Task: estimate the r²SCAN result for RuYO₄ in No. 14.
Answer: electron mass parallel to the c-axis 0.44 m_e, electron effective mass along b 1.8 m_e and me* (⊥ bc) 8.9 m_e

Task: estimate the r²SCAN+rVV10 result for B2S3 in P21/c.
Answer: E_f -0.5 eV/atom
Measurements on it find a formation enthalpy of -60.3 kcal/mol (298.15 K, crystalline).

Task: estimate the vdW-DF2 result for Pd₄Co₃Fe₃ in No. 156.
Answer: near-Fermi-level density of states (DOS, window half-width ≈ 0.2 eV) 1.063 states/eV per atom, spin polarization P close to the Fermi level -54.08 % and maximum spin magnetic moment on a single atom 2.722 μB

Q: What does HSE give for a substitutional Cr impurity at the Zn site in BeZn₃Te₄ in No. 215?
A: The acceptor ionization energy (0/1-) is 1.43 eV and the charge-state transition level (0/1-) under the CBM is 1.35 eV.

Q: What does r²SCAN give for EuLiH₃ in No. 221?
A: The interband part of Im ε(ω) at a photon energy of 0.5 eV is 4.6, the interband part of Im ε(ω) at a photon energy of 0.75 eV is 5.7, the interband part of Im ε(ω) at a photon energy of 1 eV is 5.4, the interband part of Im ε(ω) at a photon energy of 1.25 eV is 3.5, the interband part of Im ε(ω) at a photon energy of 1.5 eV is 2.2 and the interband part of Im ε(ω) at a photon energy of 2 eV is 2.6.

Task: estimate the r²SCAN+rVV10 result for SrC₁₈ in No. 189.
Answer: G-modulus 102 GPa, elastic modulus (E) 249 GPa, Poisson's ratio (μ) 0.22, crystal density 2.74 g/cm³, bulk modulus (K) 52.7 GPa and universal anisotropy index A^U 167

Q: What does r²SCAN give for FeCu₅S₄ in No. 6?
A: The Vzz at the Fe nucleus is -3.28 ×10²¹ V/m² and the η of the EFG at Fe is 0.15.

Task: estimate the r²SCAN+rVV10 result for rhombohedral barium hexafluorostannate (101̄0) with a tetragonal Ca₄As₂O(001) overlayer.
Answer: interfacial work of separation 0.79 J m-2, minimum atom–atom distance between film and substrate 2.20 Å and interface dipole (ID) 0.39 eV

Task: estimate the r²SCAN result for IrTi₃O in No. 140.
Answer: mean net atomic charge of Ti from Bader analysis 1.42 e, mean net atomic charge of Ir from Bader analysis -2.74 e and mean net atomic charge of O from Bader analysis -1.51 e

Task: estimate the r²SCAN + SOC result for conduction electrons in LiSO₃F in No. 12.
Answer: 600 K Seebeck coefficient when doped to 1e+18 carriers per cubic centimeter -528 μV/K, 600 K Seebeck coefficient when doped to 1e+19 carriers per cubic centimeter -331 μV/K and 600 K Seebeck coefficient when doped to 1e+20 carriers per cubic centimeter -150 μV/K

Q: What does r²SCAN+rVV10 shifted to the HSE06 gap give for Np₂LiNa₃Se₆ in No. 12?
A: The static refractive index n(0) is 2.40, the high-frequency dielectric constant ε∞ is 5.76, the index of refraction at 589 nm is 2.65, the Δn(λ → ∞) is 0.177, the birefringence at 589 nm is 0.306 and the energy at which direct absorption first reaches 1 per micrometre is 2.29 eV.

Q: What does r²SCAN give for InGd₃ in No. 221?
A: The volume magnetization μ0M is 2.33 T and the spin polarisation at the Fermi level is 34 %.

Task: estimate the r²SCAN result for chalcopyrite AgGaSe2 in I-42d.
Answer: C11 76.5 GPa, C12 49.7 GPa, C13 49.9 GPa, C33 66.7 GPa, C44 20.6 GPa and C66 27.0 GPa
When it is measured, the C11 is 80.1 GPa (inelastic neutron scattering), the C12 is 51.6 GPa (inelastic neutron scattering), the C13 is 52.6 GPa (inelastic neutron scattering), the C33 is 70.7 GPa (inelastic neutron scattering), the C44 is 21.2 GPa (inelastic neutron scattering) and the C66 is 24.7 GPa (inelastic neutron scattering).

Q: What does r²SCAN+rVV10 give for a bilayer with antimony triiodide on top of MoSi₂N₄?
A: The areal binding energy is 13.79 meV/Å², the d_interlayer is 3.535 Å and the interfacial dipole shift is 0.066 eV.

Q: What does r²SCAN with HSE06 band edges give for interstitial H in BiLaO₄ in No. 15 (in equilibrium with the competing phases the host would decompose into) (remark: further charges may be stable)?
A: The midgap formation energy is -0.49 eV.

Q: What does r²SCAN give for TiHfN in No. 156?
A: The volume is 14 Å3/atom.